Y6AuBi2 (P-62m) by r²SCAN+rVV10 => average Bader volume of Y 20.8 Å³, average Bader volume of Au 42.2 Å³, average Bader volume of Bi 45.1 Å³
Hg3BeTe4 (P-43m) by r²SCANh => calculated band gap 0.94 eV
TiSiO4 (F-43m), +1.5% biaxial strain in the (001) plane by r²SCAN => crystal density 1.875 g cm⁻³, ⟨d_NN⟩ 1.653 Å, minimum first-shell distance around Ti 1.806 Å, largest Ti–ligand distance in the first coordination shell 1.806 Å, (001) out-of-plane strain -2.277 %
SrCa (R-3m) by LDA => D(E) averaged from about 0.2 eV below to about 0.2 eV above E_F 1.233 states/eV per atom, average electron speed at the Fermi level 2.291 10⁵ m/s
a-Hf33.33O66.67 (at.%), carbon incorporated on the hafnium site, ⟨…⟩ over sites by HSE (remark: this method failed its lab check; a learned potential made the glass) => (0/−1) CTL above the VBM 4.60 eV, (0/−1) CTL below the CBM 1.02 eV, (−1/−2) CTL above the VBM 3.11 eV, (−1/−2) CTL below the CBM 2.51 eV, (0/−2) CTL above the VBM 3.85 eV, (0/−2) CTL below the CBM 1.77 eV
Mg2Ru2Ga (P4/mbm) by r²SCAN => abs(C_Q) for Ru 83.6 MHz, highest nuclear quadrupole resonance frequency of ruthenium 23.4 MHz, V_zz at the Ga nucleus 16.4 ×10²¹ V/m², η of the EFG at Ga 0.00, abs(C_Q) for Ga 67.9 MHz, highest nuclear quadrupole resonance frequency of gallium 34.0 MHz
VPd6Ag (Fm-3m) by r²SCAN => K_0 168 GPa
EuCo2(AsO4)2 (R-3) by r²SCAN+U => distance between the nearest arsenic and oxygen atoms 1.66 Å, distance between the nearest cobalt and oxygen atoms 2.07 Å, distance between the nearest europium and oxygen atoms 2.89 Å
CaHfSb (P4/nmm) by r²SCAN+rVV10 => average Bader volume of Ca 14.8 Å³, average Bader volume of Hf 21.3 Å³, average Bader volume of Sb 41.5 Å³
β-YF3 by B3LYP => lattice constant a 6.207 Å, cell parameter along the b axis 6.907 Å, lattice constant c 4.799 Å; vs measured: a = 6.354, b = 6.854, c = 4.395 Å (diffraction, on the paper's own axes)
MgAgGa6 (Cmmm) by r²SCAN => occupation n_4d per Ag atom 9.7, barycentre of the filled part of the Ag 4d band referenced to the Fermi energy -5.50 eV, occupation n_4s per Ga atom 1.3, barycentre of the filled part of the Ga 4s band referenced to the Fermi energy -5.55 eV, occupation n_4p per Ga atom 2.0, barycentre of the filled part of the Ga 4p band referenced to the Fermi energy -4.00 eV
MgPt2Ag (P4/mmm) by r²SCAN => unscreened intraband plasma energy 6.59 eV, minimum unscreened plasma energy over polarizations 6.13 eV, Q_LSP (−ε′/ε″) at 633 nm 0.35, total solar absorptance of an opaque surface 34 %, visible transmittance T_vis at a film thickness of 10 nm 29 %, width of the hyperbolic frequency range 0.00 eV
SnP4O12 (C2/c) by r²SCAN => energy above hull (E_hull) 32 meV/atom, cohesive energy 5.15 eV atom⁻¹, crystal density 3.57 g cm⁻³, formation enthalpy with spin-orbit coupling -2.155 eV atom⁻¹
La2Au4Ga3Ge (P-4m2) by r²SCAN => absorptive part of the interband relative permittivity at 3 eV 9.1, absorptive part of the interband relative permittivity at 5 eV 7.2
La2Sn5 contact to AlN(10-10) by r²SCAN with HSE06 band edges (remark: this method failed its lab check) => Schottky barrier to the conduction band 2.45 eV, Schottky barrier to the valence band 3.16 eV
W2Al4Si (C2/m), (20-1) slab by r²SCAN => surface formation energy 1.94 J/m2